Values from experiment

CaGeAu (Pnma, Z = 12, diffraction) by measurement -> volume of the unit cell 747 Å³
CsHSO4 (P21/c, 28 atoms per cell, diffraction) by measurement -> volume of the unit cell 457 Å³
NaCaAlH2OF6 (P21/c, Z = 4, diffraction) by measurement -> volume of the unit cell 494 Å³
H8C5N4O (P21/c, Z = 4, 123 K, diffraction) by measurement -> volume of the unit cell 695 Å³